With PBEsol+DMFT, we obtain for Ni2ZnGe (Fm-3m, #225) a largest lasting moment of a d shell in the paramagnet of 0.049 μB, a largest instantaneous moment of a d shell of 0.925 μB and a mass enhancement of the quasiparticles of 1.210.
With r²SCAN, we obtain for the (11-1) surface plane of MgIrO4 (P2_1/c, #14) a surface energy of 1.01 J/m2.
Calculations on the HfO2(100) (Pca2_1)/Zr3GeO8(001) (I-42m) heterojunction with r2SCAN+rVV10 with HSE06 band edges yield a valence offset (film less substrate) of 0.22 eV and a conduction offset (film less substrate) of 0.54 eV.
With r2SCAN+U shifted to the HSE06 gap, we obtain for CoMnAsO6 (C2/c, #15) a computed onset above band gap of 0.00 eV, an onset of direct absorption at 10 per μm of 2.19 eV, a direct absorption at 589 nm of 0.00 per μm and an efficiency of an ideal solar cell 0.5 μm thick by direct absorption of 19.4 %.
With r2SCAN+DMFT at 600 K with a fixed double counting, we obtain for AcFeNi2 (R-3m, #166) (double counting: fixed, bands: r2scan, kelvin: 600) a magnetic ions' share of the states at the poorer edge of the gap by DMFT, taken as 0 if there is no gap or a wide band sets it of 0.00 %.
With r²SCAN, we obtain for NbFePd6 (P4/mmm, #123) a density of 11 g/cm³.
With r2SCAN+rVV10, we obtain for C12H14BrCuN2 (P-1, #2) a bulk over shear modulus of 2.73, a longitudinal sound speed of 3.28 km/s, a transverse sound speed of 1.63 km/s, a mean sound speed of 1.82 km/s, a Debye temperature of 254 K and a minimum lattice thermal conductivity of 0.80 W/(m K).
Calculations on TiTa8Nb2 (C2/m, #12) with r²SCAN yield a sizes of spin moments (with spin-orbit coupling, Ti) of 0.57 μB.
With r2SCAN+rVV10, we obtain for the (10-1) surface of Gd(NO3)(OH)2 (P21) (ending in half a plane of O over N (out of NO), O (out of GdO), O, Gd (out of GdO), O (out of NO), H, H, half a plane of O and 2 O) a filled surface states above valence top of 0.77 eV and a tensile surface stress averaged over directions of 0.6 N/m.
Calculations on Ta4Al (Fmmm, #69) with GGA-PBEsol yield a volume of 17.2 Å³/atom.
Calculations on TiNi2In5 (I4/mmm, #139) with r²SCAN yield a quadrupole coupling size (Ni) of 1.22 MHz and a highest NQR line (Ni) of 0.612 MHz.
Calculations on Tl2CaCl3F (Immm) with r2SCAN+rVV10 shifted to the HSE06 gap yield a refractive index at 589 nm (along a) of 1.95, a refractive index at 589 nm (along b) of 1.96 and a refractive index at 589 nm (along c) of 1.97.
Calculations on Y5SiS4 (I4/m) with r²SCAN yield a superconducting temperature at other mu star (0.10) of 0.39 K and a superconducting temperature at other mu star (0.16) of 0.00 K.
Calculations on NaTaN2 (R-3m, #166) (under 7.5 GPa) with SCAN yield a volume of 11.2 Å³/atom.
With HSE, we obtain for orthorhombic-I HfO2 (Pbca, #61) a bulk modulus in HSE06 of 241 GPa, a shear modulus in HSE06 of 126 GPa and a Young's modulus in HSE06 of 321 GPa. Experimentally, it has a bulk modulus of 220 GPa (at room temperature, by x-ray diffraction under pressure). Experimentally, HfO2 (P21/c) has a shear modulus of 109.2 GPa (powder, sonic resonance at room temperature). Experimentally, HfO2 (monoclinic, P21/c) has a Young's modulus of 240 GPa (298 K).
Calculations on NbS2F2 (P-1) (at 600 K) with r2SCAN+rVV10 yield a cubic forces at classical thermal displacements percent of harmonic of 22, a four phonon percent of heat carrying phonons scattering of 10 and a tunnelling percent of conductivity of 4.
Calculations on Zr4CuGa3 (Pmm2) with r²SCAN yield a resistivity times mean free path along worst axis of 24.1 ×10⁻¹⁶ Ω m².
Calculations on TlCuThSe3 (Cmcm, #63) with r2SCAN+rVV10 yield a field gradient Vzz (Tl) of 3.71 ×10²¹ V/m², a field gradient's asymmetry (Tl) of 0.40, a field gradient Vzz (Cu) of -0.40 ×10²¹ V/m², a field gradient's asymmetry (Cu) of 0.70, a quadrupole coupling size (Cu) of 2.12 MHz and a highest NQR line (Cu) of 1.14 MHz.
Calculations on KCuTeBr6 (C2) with r2SCAN+rVV10 yield an electron density of states mass of 4.2 m_e, an effective density of conduction states at 300 K of 2.1e+20 per cm³, a distance to the next conduction band of 0.12 eV, a hole mass of 7.6 m_e, a hole density of states mass of 9.0 m_e and an effective density of valence states at 300 K of 6.8e+20 per cm³.
Calculations on La2Cr3O12 (Fddd) with r²SCAN yield a gap slope with pressure of 11.8 meV/GPa, a computed gap slope with log volume of -0.69 eV, a computed least direct gap slope with log volume of -0.69 eV and a hydrostatic bulk modulus of 58.9 GPa.
Calculations on Li2BeO2 (P2_1/c, #14) with r²SCAN yield an energy of formation of -2.38 eV/atom.
Calculations on La3CeCu2O8 (Amm2, #38) (under 6 GPa) with BEEF-vdW (remark: doubtful: the average over energy may be far from the value at the Fermi level itself, and can even change the other way) yield a density of states within about 0.4 eV of the Fermi level of 0.779 states/eV per atom.
With r²SCAN, we obtain for PtAu2Sn4 (C2/m, #12) a reflectance (450 nm) of 68 %, a reflectance (550 nm) of 66 %, a reflectance (633 nm) of 65 % and a reflectance (650 nm) of 65 %.
Calculations on amorphous Ga5As24Se71 (at.%) with r2SCAN with HSE06's shift (remark: a learned potential made the glass) yield a refractive index at 1550 nm of 2.841.